DFT results

According to r2SCAN+rVV10, AgAsSe3F6 (C2/m) has a highest phonon frequency of 718 cm-1 and a highest longitudinal phonon frequency at gamma of 716 cm-1. At the DFT-r2SCAN level, YAg3In2 (C2/m) shows a mean Bader basin volume (Y) of 17.6 Å³, a mean Bader basin volume (Ag) of 21.5 Å³ and a mean Bader basin volume (In) of 23.1 Å³. According to r2SCAN-L, Pt2ZnSi (P21/m) (remark: doubtful: it includes the strain energy of another functional's geometry) has an energy of formation of -0.54 eV per atom. When unstrained TiO2 (P42/mnm) is measured, the volume is 10.38 Å³/atom (diffraction). According to PET-OMAD-S (machine-learned potential), TiO2 (Pna21) (-2% strain applied along the [010] axis) has a volume of 24.0 Å³ per atom. According to r2SCAN with HSE06's shift, melt-quenched amorphous germanium-phosphorus-tellurium-sulfur (9 at.% Ge, 12 at.% P, 41 at.% Te and 38 at.% S) (remark: a learned potential made the glass; this method failed a lab check: Tauc gap, between like materials) has a calculated Tauc gap of 0.907 eV. At the DFT-HSE06 level, TiWSi2C4 (P3m1) shows an energy of formation of 0.04 eV per atom. According to HSE06+SOC, electrons in the conduction band of K2C2O4·H2O (C2/c) (remark: The electrons are so heavy that they may hop rather than move in bands, which the calculation assumes) has a highest power factor over relaxation time (300 K) of 11 ×10¹⁰ W/(m K² s), a highest power factor over relaxation time (600 K) of 11 ×10¹⁰ W/(m K² s) and a highest power factor over relaxation time (900 K) of 10 ×10¹⁰ W/(m K² s). At the r2SCAN+rVV10 level, InS (R3m) (at 600 K) shows a median speed (heat carriers along the worst direction) of 1.1 km/s and a median lifetime (heat carriers along the worst direction) of 37 ps. At the HSE12s level, Sr2CaInC (P4/mmm) shows a density of states within about 0.2 eV of the Fermi level of 1.240 states/eV per atom, a shear modulus (Hill average) of 15.07 GPa, a Young's modulus (Hill average) of 39.25 GPa, an elastic constant C11 of 59.00 GPa, an elastic constant C12 of 15.75 GPa and an elastic constant C13 of 18.81 GPa. According to HSE06+SOC, mobile holes (h⁺) in Cu2MgGeSe4 (I-42m) has a highest power factor over relaxation time (300 K) of 11 ×10¹⁰ W/(m K² s), a highest power factor over relaxation time (600 K) of 38 ×10¹⁰ W/(m K² s) and a highest power factor over relaxation time (900 K) of 68 ×10¹⁰ W/(m K² s). According to Boltzmann equation in PET-MAD, on a structure that the potential relaxed and DFT didn't, ordered In0.25Al0.75P (P-43m) (temperature: 300, grain: 20) has a share of the lattice thermal conductivity that is tunnelling between modes at 300 K by the Boltzmann equation in a learned potential of 0.70 %, a share of the heat-carrying phonons' scattering that is by four-phonon collisions at 300 K by the Boltzmann equation in a learned potential of 7.9 %, a free path beyond which half of the heat is carried at 300 K by the Boltzmann equation in a learned potential of 135.0 nm, a lattice thermal conductivity along a at 300 K by the Boltzmann equation in a learned potential of 32.99 W/(m K), a lattice thermal conductivity along b at 300 K by the Boltzmann equation in a learned potential of 32.99 W/(m K) and a lattice thermal conductivity along c at 300 K by the Boltzmann equation in a learned potential of 32.99 W/(m K). According to DFT-r2SCAN, La2CoGa10 (I4/mmm) has a permittivity at 633 nm (ε1) of -7.2 and a permittivity at 633 nm (ε2) of 33. At the DFT-r2SCAN level, Co6InAs4 (P-6m2) shows a resistivity times mean free path along worst axis of 38.2 ×10⁻¹⁶ Ω m². According to rVV10, WSnSSe3 (Pmn21) has a bulk modulus of 32 GPa. Experiment gives SrTe (Fm-3m) a smallest direct gap of 3.6 eV (optical spectroscopy). At the r2SCAN+rVV10 level, rock-salt SrTe (Fm-3m) shows a calculated band gap of 2.08 eV. At the r2SCAN+rVV10 level, the 121Sb Mössbauer spectrum of FrKSb3 (Fmmm) shows a mean isomer shift against InSb of -1.12 mm/s. According to DFT-r2SCAN, MnFeCrO4 (P4122) has a Curie Weiss temperature of -724 K. According to DFT-r2SCAN, La on Zr's site next to Mg on Hf's site in HfZrO4 (Pc) (an ordered alloy) has a binding energy (positive if they attract) (La_Zr(-1) + Mg_Hf(-2) → La_Zr–Mg_Hf(-3)) of -0.18 eV. According to DFT-r2SCAN, NbAuAl (P63/mmc) has a states at Fermi level with spin-orbit coupling of 0.54 per eV per atom. At the HSE06+SOC level, electrons in BaSr2S3 (P-3m1) shows a highest power factor over relaxation time (300 K) of 10 ×10¹⁰ W/(m K² s), a highest power factor over relaxation time (600 K) of 28 ×10¹⁰ W/(m K² s) and a highest power factor over relaxation time (900 K) of 49 ×10¹⁰ W/(m K² s). According to DFT-r2SCAN, LaAuZn3 (Cmcm) has a unscreened plasma energy of free electrons of 4.00 eV, a least unscreened plasma energy over polarisations of 3.53 eV, a lowest plasmon of 11.98 eV, a plasmonic quality −ε1/ε2 at 633 nm of 0.50, a sunlight absorbed by an opaque piece of 34 % and a daylight through a 10 nm film of 27 %. At the DFT-r2SCAN level, Zn2Si2As3P (C2) (remark: without LO-TO splitting) shows a top optical phonon of 456 cm⁻¹. At the DFT-r2SCAN level, the (010) surface of AgNi(SO4)2 (P-1) (outermost layer O (out of SO), subsurface S (out of SO) and O) shows a tensile surface stress averaged over directions of 0.3 N/m. At the DFT-r2SCAN level, ordered Mg0.5Zn0.5Pd2 (C2/m) shows an elastic constant (C46) of 5.8 GPa. According to DFT-r2SCAN, BaYB12 (Fm-3m) has a nearest neighbours (B–B) of 1.68 Å, a nearest neighbours (Ba–B) of 3.07 Å and a nearest neighbours (Y–B) of 3.07 Å. At the DFT-r2SCAN level, La3Ir4Si4 (Immm) shows a colour CIELAB (L*) of 73, a colour CIELAB (a*) of 3, a colour CIELAB (b*) of 2 and a colour CIELAB (C*) of 3. At the r2SCAN+rVV10 level, RbGdMgSe3 (Cmcm) shows a band centre from the valence band top (filled shells, Se 4p) of -1.47 eV. According to r2SCAN+rVV10, Fr2NaNpCl6 (Fm-3m) has a sizes of spin moments (with spin-orbit coupling, Np) of 3.54 μB and a net spin moment (with spin-orbit coupling) of 3.88 μB per formula unit. At the r2SCAN with HSE06 band edges level, substitutional Gd on the Zn site (GdZn) in ZnBe2Se3 (Cc) (remark: 4f levels left out) shows a transition level above valence band (+1/0) of 2.81 eV and a transition level below conduction band (+1/0) of 0.73 eV. At the DFT-r2SCAN level, BaSi7N10 (Pc) shows an energy above hull of 0.0 meV/atom, a cohesive energy of 5.93 eV/atom and a density of 3.69 g/cm³. According to r2SCAN+rVV10, Rb2PtBr2Cl4 (I4/mmm) has an energy above hull of 4 meV/atom, a cohesive energy of 3.21 eV/atom, a density of 4.42 g/cm³ and a formation energy with spin-orbit coupling of -1.432 eV/atom. According to r2SCAN+U, Cu2NiF8 (P21/c) has an energy of formation of -1.68 eV per atom.